compound & symmetry & system & functional & remark & result & lab value \\
\hline
silver sodium tin bromide (AgNaSn$_2$Br$_6$) & #146 & - & r2SCAN meta-GGA & - & hole effective mass (harmonic mean over directions) 1.121 m0 & - \\
rubidium cadmium iridium chloride (RbCdIrCl$_6$) & #149 & - & HSE06 hybrid DFT & - & theoretical minimum direct energy gap 3.88 eV; theoretical band gap including spin-orbit coupling 3.67 eV; theoretical spin-orbit-corrected direct band-gap energy 3.67 eV & - \\
silicon diselenide (SiSe$_2$) & #14 & - & r2SCAN+rVV10 & - & F$_{vib}$ including zero-point energy at 50 K 39 meV per atom; F$_{vib}$ including zero-point energy at 100 K 34 meV per atom; F$_{vib}$ including zero-point energy at 200 K 14 meV per atom; F$_{vib}$ including zero-point energy at 298 K -15 meV per atom; F$_{vib}$ including zero-point energy at 600 K -147 meV per atom; F$_{vib}$ including zero-point energy at 1000 K -381 meV per atom & - \\
K$_3$Rh(C$_2$O$_4$)$_2$Cl$_2$·4H$_2$O & #12 & holes & r2SCAN + SOC & The holes are so heavy that they may hop rather than move in bands, which the calculation assumes & Seebeck coefficient at 600 K and a carrier concentration of 1e+18 cm⁻³ 765 μV/K; Seebeck coefficient at 600 K and a carrier concentration of 1e+19 cm⁻³ 567 μV/K; Seebeck coefficient at 600 K and a carrier concentration of 1e+20 cm⁻³ 368 μV/K; Seebeck coefficient at 600 K and a carrier concentration of 1e+21 cm⁻³ 169 μV/K & - \\
LaYCuZn intermetallic & #216 & - & r2SCAN meta-GGA & - & imaginary part of the dielectric constant due to interband transitions at 0.5 eV 88; imaginary part of the dielectric constant due to interband transitions at 0.75 eV 43; imaginary part of the dielectric constant due to interband transitions at 1 eV 28; imaginary part of the dielectric constant due to interband transitions at 1.25 eV 21; imaginary part of the dielectric constant due to interband transitions at 1.5 eV 19; imaginary part of the dielectric constant due to interband transitions at 2 eV 12 & - \\
silver zinc manganese oxide (Ag$_2$ZnMnO$_4$) & #10 & (11$\bar{1}$) surface plane, O termination above O and Ag$_2$ZnMn & r2SCAN+U & - & outward displacement of the outermost O atoms relative to the slab centre -0.19 Å & - \\
protactinium nickel phosphide (Pa$_2$Ni$_9$P) & #160 & He$_{\mathrm{i}}$ defect & r2SCAN meta-GGA & - & He binding energy (one added atom) -2.82 eV; change in cell volume induced by one extra helium atom 7.4 Å³; Δμ$_{tot}$ of the cell upon incorporation of a single He atom 0.00 μB & - \\
Ti$_4$CrRh$_3$ intermetallic & #123 & - & r2SCAN meta-GGA & - & ρ × λ (worst axis) 24.4 ×10⁻¹⁶ Ω m²; transport spin polarization -4 % & - \\
W$_5$Ag$_3$ intermetallic & #71 & (100) surface plane, 8.3 Å thick & MS1 & - & density of states within about 0.2 eV of the Fermi energy 0.814 states/eV per atom & - \\
rubidium bromide (RbBr) & #160 & - & PET-OMAD-S+D3(BJ) (machine-learned potential) & - & atomic volume 38 A^3/atom & RbBr (Fm-3m): volume = 40.65 Å³/atom (diffraction) \\
Y2Ni4InSi3 & P-4m2 & - & r2SCAN meta-GGA & - & elastic stiffness C11 224 GPa; elastic stiffness C12 71.1 GPa; elastic stiffness C13 110 GPa; elastic stiffness C33 202 GPa; elastic stiffness C44 66.7 GPa; elastic stiffness C66 55.3 GPa & - \\
orthorhombic silicon disulfide & #72 & - & PBEsol+D3(BJ) & doubtful: it includes the strain energy of another functional's geometry & E − E(I$\bar{4}$2d) 30.87 meV per atom & - \\
As$_2$Se$_2$S & #12 & Se$_{\mathrm{As}}$ defect, 4i site at (0.11, 0, 0.42) & r2SCAN+rVV10 with HSE06 band edges & - & 0–0 transition energy for electron capture starting from charge state -2 0.57 eV; structural relaxation energy after a defect of charge -2 captures an electron 0.36 eV; average phonon energy for electron capture in charge state -2 18 meV; lower bound on the HR factor for electron capture at charge -2 19.9; configuration-coordinate crossing-point barrier for electron capture by the -2 charge state 0.03 eV & - \\
rubidium manganese gold chloride (RbMnAuCl$_6$) & #5 & - & HSE06 hybrid DFT & - & highest Mn on-site moment magnitude within atom-centered spheres 4.39 μB & - \\
Hf$_3$Cu$_2$Zn$_4$ intermetallic & #12 & - & r2SCAN meta-GGA & - & spectral width of the hyperbolic regime 0.00 eV; mean imaginary dielectric constant ε₂ due to interband transitions at wavelengths of 800 to 2500 nm 21 & - \\
cesium thallium fluoride (Cs$_2$Tl$_3$F$_5$) & #12 & - & HSE06 hybrid DFT & - & theoretical energy band gap 3.5 eV & - \\
Sr$_4$NaB$_3$N$_6$ & #229 & T/K = 300 & r2SCAN meta-GGA & - & κ$_L$ 3.8 W m-1 K-1; lattice contribution to thermal conductivity in the isotopically pure limit 3.9 W m-1 K-1; lattice thermal conductivity at a crystallite size of 100 nm 3.0 W m-1 K-1; lattice heat diffusivity 1.9 mm²/s; volumetric specific heat at constant volume 2.02 MJ/(m³ K); anharmonic phonon line width in % of frequency (heat-capacity-weighted average) 3.6 & - \\
Ag$_9$Au$_2$Sn intermetallic & #123 & - & r2SCAN meta-GGA & - & unscreened free-electron (Drude) plasma energy 7.16 eV; unscreened plasma energy (minimum over polarisation directions) 6.77 eV; −Re(ε)/Im(ε) at a wavelength of 633 nm 2.5; opaque-surface solar absorptance α$_{sol}$ 16 %; luminous transmittance T$_{lum}$ for a 10 nm thin film 40 %; spectral width of the hyperbolic regime 0.00 eV & - \\
Al$_2$ZnTe$_3$Se & #1 & - & r2SCAN+rVV10 & - & atomic volume 29 A^3/atom & - \\
VTeSe$_4$ & #2 & - & r2SCAN+rVV10 & - & per-atom electron population of the occupied Se(4p) states 4.2; occupied Se 4p band center relative to the Fermi level -3.52 eV & - \\
Fr$_2$HF$_4$ & #123 & - & r2SCAN + SOC & - & MCA constant 0.014 MJ/m³; magnetocrystalline anisotropy (MCA) 0.0068 meV per magnetic atom & - \\
Ni$_9$Cu$_2$Zn intermetallic & #123 & - & r2SCAN meta-GGA & - & density of states at the Fermi level 0.78 per eV per atom & - \\
Ba$_3$Si$_6$O$_7$C$_2$N$_8$ & #1 & - & PBE0 & - & formation enthalpy -1.9 eV atom⁻¹ & - \\
In$_2$GeSe & #122 & B$_{\mathrm{Ge}}$ defect, at the defect's most favorable μ limit & r2SCAN+rVV10 with HSE06 band edges & - & formation energy (E$_F$ = E$_g$/2) 1.74 eV & - \\